According to GGA-PBEsol, MgCd3Te4 (space group Pmm2) has a lowest Γ-point phonon frequency excluding acoustic modes (imaginary reported as negative) of 32.49 1/cm.
At the HSE06+D3(BJ) level, CuSiO3 (space group Pmma, orthorhombic) (remark: not the ground state; doubtful) shows a theoretical maximum bandgap in the neighbourhood of the Fermi energy of 3.814 eV. As measured, CuSiO3 (dehydrated dioptase, R-3) has a band gap of 3.52 eV (powder, 300 K, UV-VIS reflectance).
According to r2SCAN+U+rVV10, Cr2RbF12 (space group P1, triclinic) has an average Bader volume of Rb of 23.5 Å^3, an average Bader volume of Cr of 5.5 Å^3 and an average Bader volume of F of 13.7 Å^3.
According to r2SCAN+rVV10, Au2BaGeSe4 (space group I222, orthorhombic) has a theoretical band gap of 0.64 eV.
According to r2SCAN+D3(BJ), a sheet of Cu2Bi2O2SSe (space group P4mm) (1 layer) has a cleavage energy E_cl of 2.11 J/m^2.
According to r²SCAN, η-carbide Fe6Mo6C has an average volume per atom of 12.9 Å³/atom.
At the r²SCAN level, Pt (space group I4/mmm, tetragonal) shows an avg. Im ε_inter for λ from 800 to 2500 nm of 73.
At the r2SCAN+D3(BJ)-ATM level, NbSbP2O10 (space group P4mm) shows an average volume per atom of 11.6 Å³/atom.
According to r2SCAN+rVV10, RbCdI3·H2O (space group Cc) has a B_0 of 13 GPa.
At the r²SCAN level, Co5Ge (space group C2/m, monoclinic) shows a formation energy per atom of 0.04 eV/atom.
At the r²SCAN level, Pd2NpSi2 (space group I4/mmm, tetragonal) shows a density of electronic states at ε_F of 0.56 per eV per atom.
At the r²SCAN level, SnLa2O5 (space group Pbam, orthorhombic) shows a static ε_r of 21.3.